Experiment gives Zr2PbC (P63/mmc) a density of 9.2 g/cm³ (M2AX (211 MAX phase), theoretical density from lattice parameters). At the r2SCAN+rVV10 level, Zr₂PbC MAX phase shows a volumetric mass density of 9.02 g cm⁻³, an energy above the convex hull of competing phases of -35 meV atom⁻¹, an E_coh of 6.51 eV per atom and an electronic density of states at the Fermi level N(E_F) of 0.41 per eV per atom.
According to r2SCAN+rVV10, LiScCdP₂ (space group P3m1) has a volumetric mass density of 4.08 g cm⁻³ and an E_coh of 3.78 eV per atom.
As measured, CuO (C2/c) has a cohesive energy of 741 kJ/mol (heats of formation). As measured, CuO (tenorite, C2/c) has a density of 6.4 g/cm³. According to r2SCAN+rVV10, CuO (space group P6₂22) has a volumetric mass density of 6.84 g cm⁻³, an energy above the convex hull of competing phases of 82 meV atom⁻¹ and an E_coh of 4.21 eV per atom.
According to PBE+D3(BJ), Pt3NbS4Se4 (space group P3m1) has a volumetric mass density of 8.172 g cm⁻³, a mean NN distance of 2.492 Å, a unit-cell edge length a of 3.434 Å, a lattice parameter c of 22.34 Å and an average nearest-neighbor distance at the 6-coordinate Pt site of 2.509 Å.
In experiments on Tl2Sn2S5 (C2/c), the density is 5.73 g/cm³ (monoclinic, calculated from lattice parameters, X-ray). According to r2SCAN+rVV10, Tl2Sn2S5 (space group C2/c) has a volumetric mass density of 5.73 g cm⁻³ and an E_coh of 3.51 eV per atom.
At the r2SCAN level, Gd₆Hg₂N (space group P4/mmm) shows a volumetric mass density of 9.86 g cm⁻³, an E_coh of 3.93 eV per atom and an electronic density of states at the Fermi level N(E_F) of 0.95 per eV per atom.
According to r2SCAN, Sc₃PtGa₃Ge₂ (space group P6̄2m) has a volumetric mass density of 7.24 g cm⁻³, an energy above the convex hull of competing phases of 0 meV atom⁻¹, an E_coh of 4.62 eV per atom and an electronic density of states at the Fermi level N(E_F) of 0.51 per eV per atom.
At the r2SCAN level, NaGdCuI₅ (space group P1̄) shows a volumetric mass density of 4.66 g cm⁻³, an energy above the convex hull of competing phases of 39 meV atom⁻¹ and an E_coh of 3.10 eV per atom.
At the r2SCAN+rVV10 level, Rb₂AgCeCl₆ (space group Fm3̄m) shows a volumetric mass density of 3.36 g cm⁻³, an energy above the convex hull of competing phases of 79 meV atom⁻¹ and an E_coh of 3.82 eV per atom.
At the r2SCAN level, LaAuSn (space group P6₃mc) shows a volumetric mass density of 9.53 g cm⁻³, an energy above the convex hull of competing phases of -80 meV atom⁻¹, an E_coh of 4.49 eV per atom and an electronic density of states at the Fermi level N(E_F) of 0.11 per eV per atom.
At the r2SCAN+rVV10 level, K2CuPdCl6 (space group Pc) shows a volumetric mass density of 3.15 g cm⁻³ and an E_coh of 3.22 eV per atom.
As measured, LiF (Fm-3m) has a density of 2.632 g/cm³ and a cohesive energy of 4.46 eV per atom (with the zero-point energy taken out). According to r2SCAN, LiF (space group P6₃mc) has a volumetric mass density of 2.18 g cm⁻³, an energy above the convex hull of competing phases of 39 meV atom⁻¹ and an E_coh of 4.36 eV per atom.